DFT results

BiOF (bismuth oxyfluoride) (Pbcm) | r2SCAN | magnetic moment 0.00 Bohr magnetons per atom
K2SbF5 (Cmcm), (130) surface, ending in 2 F over KSb, from the bulk band edges | HSE06 | surface IP 6.89 eV
MnWO4 (P2/c) | rVV10 | Mn spin moment 3.90 μ_B [measured: ordered moment 4.5 μB (wolframite, monoclinic P2/c, for Mn, 9 K, neutron diffraction)]
Rh4Pd2In2C (P4/mmm) | r2SCAN | shortest Rh–C bond length 1.98 Å | shortest Pd–In bond length 2.79 Å
InOCl/PtSSe vdW heterojunction | r²SCAN+rVV10 with HSE06 band edges (remark: this method failed a lab check: barrier for holes) | valence band offset (bottom layer relative to the top layer) 2.68 eV
HgAsF6Cl (C2) | r²SCAN shifted to the HSE06 gap | refractive index along a* (λ = 589 nm) 1.54 | n (E ∥ b, λ = 589 nm) 1.59 | real part of the refractive index for E ∥ c at 589 nm 1.89
CsAsF6 (R-3) | r2SCAN | enthalpy of formation -2.64 eV atom⁻¹
MnBaP2O7 (P-1) | r²SCAN+U | pressure coefficient of the band gap dE_g/dP 37.7 meV/GPa | theoretical ∂Eg/∂(ln V) -1.98 eV | theoretical direct-gap volume deformation potential aV -2.22 eV | log-log slope of magnetic moment versus volume 0.01 | K 52.5 GPa
InZrIr2 (I4/mmm) | r2SCAN | relative increase in electrical resistivity with temperature at 300 K 0.35 % per K | electrical resistivity at 77 K 1.6 uOhm cm | 300 K resistivity of a 8 nm line along the most conductive of the three axes 6.1 uOhm cm | current-weighted electron mean free path at 300 K 19 nm | transport relaxation time τtr (Drude model, 300 K) 20 fs | Wiedemann–Franz estimate of κe at T = 300 K 83 W/m-K
YIn2GeTe4 (P2/m) | r²SCAN+rVV10 | occupation n_4p per Ge atom 2.1 | occupation n_5s per Te atom 1.7 | mean energy of the filled tellurium 5s states measured from the Fermi level -11.33 eV | occupation n_5p per Te atom 4.4 | mean energy of the filled tellurium 5p states measured from the Fermi level -2.81 eV
BiInTi6 (P-6m2) | r2SCAN | enthalpy of formation -0.17 eV atom⁻¹
MgTl2O4 (Imma) | r2SCAN | hole effective mass along the c axis 0.99 m₀ | hole effective mass along the b axis 3.0 m₀ | hole mass along the a-axis 4.0 m₀